La2Sc3In2N7 (R3m) was studied in r2SCAN meta-GGA, where its minimum optical phonon frequency ω_min at the Γ point (imaginary modes negative) equals 44.33 cm-1.
FeBe4Al (F-43m) was studied in r2SCAN meta-GGA, where its density of states at the Fermi level equals 0.26 per eV per atom.
Within r2SCAN meta-GGA, Y2NiGa10 (I4/mmm) is found to have an electric field gradient V_zz at Y of 2.88 ×10²¹ V/m² and an Y-site field-gradient asymmetry parameter of 0.00.
Within r2SCAN meta-GGA, Ti4N (Pm-3m) is found to have a plasma frequency ω_p of 2.83 eV, an rms electron group velocity at E_F of 2.66 ×10⁵ m/s and a product of resistivity and mean free path of 17.1 ×10⁻¹⁶ Ω m².
BaAu4Sn (C2/m) was studied in HSE06 hybrid DFT, where its theoretical electronic band gap equals 0.00 eV.
Within r2SCAN meta-GGA, LaCo2SiC (Cmcm) is found to have a 11 component of the elastic stiffness tensor in Voigt notation of 255 GPa, a 12 component of the elastic stiffness tensor in Voigt notation of 67.5 GPa, a 13 component of the elastic stiffness tensor in Voigt notation of 109 GPa, a 22 component of the elastic stiffness tensor in Voigt notation of 284 GPa, a 23 component of the elastic stiffness tensor in Voigt notation of 50.6 GPa and a 33 component of the elastic stiffness tensor in Voigt notation of 254 GPa.
PbZr3O2 (C2/m) was studied in r2SCAN+rVV10, where its ΔE_f equals -2.06 eV/atom.
BaCaSi (P4/nmm) was studied in r2SCAN + spin-orbit coupling (remark: The undoped crystal's own electrons and holes change the coefficient by 10 μV/K or more up to 10¹⁸ per cm³ at 300 K, up to 10²⁰ at 600 K and up to 10²⁰ at 900 K, and the second set's often at heavier doping and lower temperature too. Those values, of which some even have their sign reversed, hang on the gap, and on giving electrons and holes the same relaxation time. r2SCAN usually makes a gap too narrow. HSE06 gives these bands a gap of 0.44 eV), where its intrinsic electrical conductivity in the a direction divided by the relaxation time at room temperature equals 0.056 ×10¹⁸ per Ω m s, its intrinsic electrical conductivity in the a direction divided by the relaxation time at 600 K equals 0.97 ×10¹⁸ per Ω m s, its intrinsic electrical conductivity in the a direction divided by the relaxation time at 900 K equals 3.1 ×10¹⁸ per Ω m s, its intrinsic electrical conductivity in the c direction divided by the relaxation time at room temperature equals 0.0071 ×10¹⁸ per Ω m s, its intrinsic electrical conductivity in the c direction divided by the relaxation time at 600 K equals 0.14 ×10¹⁸ per Ω m s and its intrinsic electrical conductivity in the c direction divided by the relaxation time at 900 K equals 0.46 ×10¹⁸ per Ω m s.
Within r2SCAN meta-GGA, Si2N3H (silicon nitride imide) (Cmc2_1) is found to have a r2SCAN gap without SOC of 5.63 eV.
Within r2SCAN meta-GGA, PtRhTe2 (Amm2) is found to have an absorption cross section per unit volume of a small sphere in water from 400 to 700 nm of 18 μm²/μm³ and an absorption cross section per unit volume of a small sphere in water from 700 to 1350 nm of 6.0 μm²/μm³.
Li2ScNpTe4 (P2/m) was studied in r2SCAN+rVV10, where its saturation magnetisation μ_0M_s equals 0.21 T.
Nb3Os on β-Ga2O3(001) was studied in r2SCAN with HSE06 band edges (remark: this method failed its lab check), where its electron injection barrier equals 0.05 eV and its hole injection barrier equals 4.13 eV.
Within HSEsol, ordered Sr0.5Ca0.5PdAl2Si (C2) is found to have a theoretical electronic band gap of 0.00 eV.
Within r2SCAN with the coupling to phonons, Ti8C5 (R-3m) is found to have a Sommerfeld constant γ from r2SCAN of 10.98 mJ/(mol K²).
Within HSE06 hybrid DFT, SrRh3Sn2 (P6mm) (remark: doubtful) is found to have a mean density of states in a window of roughly ±0.2 eV centred on E_F of 0.251 states/eV per atom.
C on O's site in delafossite LaCuO2 (R-3m) was studied in r2SCAN with HSE06 band edges, where its no-phonon line energy for hole trapping by the defect in charge state -1 equals 2.46 eV, its Franck-Condon shift d_FC for capture of a hole by a center of charge -1 equals 0.52 eV, its average phonon energy ⟨ħω⟩ for hole trapping at a defect of charge -1 equals 43 meV, its lower bound on the Huang–Rhys factor S for hole capture in charge state -1 equals 12.0 and its luminescence band maximum for radiative capture of a hole by the defect with charge -1 equals 1.94 eV.
Within DFT (PBEsol), Mg3Y3ZnSi2 (P-62m) is found to have a ΔE_f of -0.55 eV/atom.
Ca2NiZn2P3 (P6_3/mmc) was studied in r2SCAN meta-GGA, where its on-site magnetic moment m_Ni equals 0.25 μ_B.
Fe4O5 (Cmcm) was studied in HSE06 hybrid DFT, where its electronic dielectric constant equals 7.03, its refractive index n equals 2.65, its refractive index anisotropy (Δn) equals 0.232, its reflectance in the transparent region below the gap equals 0.204 and its high-frequency polarizability α_∞ equals 14.4 Å³ per formula unit.
Within r2SCAN meta-GGA, LaPdCuSi2 (I-4m2) is found to have a bandwidth of hyperbolic dispersion of 0.00 eV and a mean imaginary part of the interband dielectric function from 800 to 2500 nm of 19.
La3CuGa3 (C2/m) was studied in r2SCAN meta-GGA, where its resistivity–mean free path product along the worst axis equals 61.4 ×10⁻¹⁶ Ω m².
MoFe3Si2 (P4/mmm) (+1.6% uniaxial strain along [001], other dimensions held) was studied in MACE-MPA-0 (machine-learned potential), where its minimum optical phonon frequency ω_min at the Γ point (imaginary modes negative) equals 92.77 cm-1.
Within r2SCAN meta-GGA, BaSrIr2 (Amm2) is found to have a K_0 of 57 GPa.
CaMg5Sn6 (Immm) was studied in r2SCAN meta-GGA, where its electric field gradient V_zz at Ca equals 0.24 ×10²¹ V/m², its Ca-site field-gradient asymmetry parameter equals 0.85, its Ca NQCC (absolute value) equals 0.236 MHz and its highest Ca NQR frequency equals 0.047 MHz.
Cu5Si (pentacopper silicide) (Amm2) was studied in r2SCAN meta-GGA, where its absorption cross section per unit volume of a small sphere in water from 400 to 700 nm equals 18 μm²/μm³ and its absorption cross section per unit volume of a small sphere in water from 700 to 1350 nm equals 3.1 μm²/μm³.
Sr3Pd2Ag3 (Cmcm) was studied in r2SCAN meta-GGA, where its imaginary part of the interband dielectric function at 0.5 eV equals 63, its imaginary part of the interband dielectric function at 0.75 eV equals 39, its imaginary part of the interband dielectric function at 1 eV equals 21, its imaginary part of the interband dielectric function at 1.25 eV equals 16, its imaginary part of the interband dielectric function at 1.5 eV equals 16 and its imaginary part of the interband dielectric function at 2 eV equals 12.
Zr2PdGa8 (P4/mmm) was studied in r2SCAN meta-GGA, where its K_0 equals 106 GPa.
Within r2SCAN+rVV10, La3CuSnSe7 (P6_3) (at 300 K) is found to have a lattice thermal conductivity along the a axis of 1.2 W/m·K, a κ_L along b of 1.2 W/m·K and a lattice thermal conductivity along [001] of 1.4 W/m·K.
CaAl4O7 (calcium dialuminate) (C2/c) was studied in r2SCAN meta-GGA, where its K_0 equals 123 GPa. When it is measured, the bulk modulus is 123 GPa (single crystal, high-pressure synchrotron single-crystal X-ray diffraction).
A Ni substitutional on Ta in β-tantalum oxynitride (in the growth that favours it most) was studied in r2SCAN with HSE06 band edges (remark: further charges may be stable), where its E_form (E_F at midgap) equals 6.34 eV.
Within r2SCAN+rVV10, CuMg2GaS4 (I-42m) is found to have a ρ of 3.16 g/cm^3, a formation energy ΔE_cp relative to the most competing phases of 53 meV per atom and an E_coh of 4.03 eV/atom.
W4FeB4 (C2/m) was studied in DFT (PBEsol), where its magnetic moment per atom equals 0.00 Bohr magnetons per atom.